First-principles data

CuFeF6 in R-3 / r²SCAN+U / mean on site force constant (Cu) 382 N/m / mean on site force constant (Fe) 322 N/m / mean on site force constant (F) 134 N/m
Zr5Ti7O24 in Pc, Ti monovacancy (V_Ti), Wyckoff position 2a at (0.35, 0.08, 0.75), chemical potentials most favourable to the defect / r²SCAN with HSE06 band edges / formation energy with Fermi level at valence band top (charge +4) 1.42 eV / formation energy with Fermi level at valence band top (charge +3) 2.00 eV / formation energy with Fermi level at valence band top (charge +1) 4.38 eV / formation energy with Fermi level at valence band top (charge 0) 5.91 eV / formation energy with Fermi level at valence band top (charge -1) 7.99 eV / formation energy with Fermi level at valence band top (charge -2) 10.01 eV
SrCa2AlO4F in I4/mcm / an estimate of Ce³⁺'s light (PBEsol ΔSCF and a learned potential's force constants) / estimated Stokes shift of Ce³⁺ 0.19 eV / estimated width of each of Ce³⁺'s two emission bands at 300 K 177 meV
ordered Ta0.5Nb2.5C2 in C2/m / DFT-r2SCAN / formation energy -0.61 eV/atom
RbLa3Te4 in P63/mmc, (0001) surface / r²SCAN+rVV10 / surface energy 0.46 J/m2
TlRe3Se4Cl2 in P-1 / r²SCAN+rVV10 / highest phonon frequency 313 cm-1 / mean phonon frequency 172 cm-1 / Debye temperature of the mean phonon frequency 330 K / widest phonon gap 26 cm-1 / zero point energy 32.0 meV/atom / isochoric specific heat at 298 K 0.203 J/(g K)
C16H12Mn3N2O16 in P-1 / r²SCAN+rVV10 / elastic constant (C24) 4.4 GPa / elastic constant (C25) 1.5 GPa / elastic constant (C26) 11.7 GPa / elastic constant (C34) -9.7 GPa / elastic constant (C35) -3.1 GPa / elastic constant (C36) 8.4 GPa
K2CuAuS4 in Amm2 / DFT-r2SCAN / density 3.18 g/cm³ / energy above competing phases 57 meV/atom / cohesive energy 3.27 eV/atom
RuRh2Pt in I-4m2 / DFT-r2SCAN / field gradient's asymmetry (Ru) 0.00
Co2B(110) with a hexagonal Co(10-10) overlayer / r²SCAN+rVV10 / work of separation 4.88 J/m² / shortest distance across 2.28 Å / contact potential 0.02 eV
ordered BeTe0.5Se0.5 in R3m / derived from diffusion Monte Carlo on cohesion (with LDA's fixed nodes) and from the RPA on formation and cohesion (on r²SCAN's orbitals) / shortfall of the RPA's cohesive energy 0.13 eV per atom
Rb3K11(Se3)(PO4)4 in P1, temperature: 300, doping: 20 / r²SCAN's bands with HSE06's correction to the gap (without spin-orbit coupling) / calculated band gap of the bands used, negative for an overlap 1.95 eV
C12H12Br2CdN4O6 in Fdd2 / r²SCAN+rVV10 / elastic constant (C44) 4.1 GPa / elastic constant (C55) 5.4 GPa / elastic constant (C66) 6.3 GPa
PbSc2Se4 in R-3m / vdW-DF3-opt2 / volume 25.4 Å³/atom
ordered MgSe0.8S0.2 in Immm, Se monovacancy (V_Se), crystallographic position 4j, x/a = 0.5, y/b = 0, z/c = 0.3 / DFT-HSE06 (remark: further charges may be stable) / transition level above valence band (+2/+1) 1.99 eV / transition level below conduction band (+2/+1) 0.71 eV / transition level above valence band (+1/0) 2.13 eV / transition level below conduction band (+1/0) 0.56 eV
Cs5AgF6 in C2/m / DFT-r2SCAN / mean Bader basin volume (Cs) 35.2 Å³ / mean Bader basin volume (Ag) 25.0 Å³ / mean Bader basin volume (F) 17.3 Å³
α-FeSi2/Ge(110) / r²SCAN with HSE06 band edges / electron barrier 0.582 eV / hole barrier 0.0708 eV
BaSrMgAs2 in Cmc21, electrons as charge carriers / r²SCAN + SOC / highest power factor over relaxation time (with a coefficient of at least 100 microvolt per K, 300 K) 3.6 ×10¹⁰ W/(m K² s) / highest power factor over relaxation time (with a coefficient of at least 100 microvolt per K, 600 K) 10 ×10¹⁰ W/(m K² s) / highest power factor over relaxation time (with a coefficient of at least 100 microvolt per K, 900 K) 24 ×10¹⁰ W/(m K² s)
HfTeO5 in C2/c, (11-2) surface / DFT-r2SCAN / surface energy 0.96 J/m2
TiNbC in P3m1, ordered, space group P3m1, 50% unlike pairs / DFT-PBEsol / density of states within about 0.4 eV of the Fermi level 0.790 states/eV per atom / energy relative to the P-3m1 order with 12% unlike pairs 4.724 meV/atom
Mg4Rh5In in P4/mmm / DFT-r2SCAN / field gradient Vzz (In) -2.65 ×10²¹ V/m² / field gradient's asymmetry (In) 0.00 / quadrupole coupling size (In) 49.6 MHz / highest NQR line (In) 8.26 MHz
Ca2NiGe2 in C2/m / DFT-r2SCAN / mean Bader basin volume (Ca) 14.2 Å³ / mean Bader basin volume (Ni) 18.3 Å³ / mean Bader basin volume (Ge) 28.3 Å³
Cs4Y3USe8 in R-3m / r²SCAN+rVV10 / site moments (U) 2.63 μB
ordered Mo0.5W0.5O3 in P4mm, under uniaxial strain of -2.4% in the [110] direction / DFT-PBEsol / uniaxial stress, positive in tension -11.34 GPa
Y3Ag2Al4 in C2/m / DFT-r2SCAN / reflectance (450 nm) 43 % / reflectance (550 nm) 47 % / reflectance (633 nm) 53 % / reflectance (650 nm) 54 %
La5Rh4Si10 in P4/mbm / DFT-r2SCAN / mean Bader basin volume (La) 20.6 Å³ / mean Bader basin volume (Rh) 20.2 Å³ / mean Bader basin volume (Si) 18.9 Å³
Pt2CuLi in Pmmm / MACE-MPA-0 (machine-learned potential) / bulk modulus 115 GPa
SrSn3S4 in Pm / DFT-r2SCAN / formation energy -0.96 eV/atom
Al3P2As in P3m1, Si atom occupying an As lattice site (Si_As), 1 of 4 replaced / DFT-HSE06 (remark: doubtful: a missing or small moment may come from starting with too little spin, or none) / net spin moment of the cell 0.000 μB / largest spin moment on one atom 0.000 μB
Sn2S3Te, P substituting for S (site 2 of 3) in a sheet, 1 in 18 / DFT-HSE06 / calculated widest gap near the Fermi level 0.733 eV / calculated gap between filled and empty levels 0.000 eV
KNa3Al4Si4O16 in P63 / DFT-r2SCAN (remark: has imaginary modes) / most imaginary phonon frequency -51 cm-1 / highest phonon frequency 1138 cm-1 / highest longitudinal phonon frequency at gamma 1138 cm-1
CoNi9Cu2 in P4/mmm / DFT-r2SCAN / resistivity times mean free path along worst axis 8.68 ×10⁻¹⁶ Ω m² / spin polarisation of current 68 %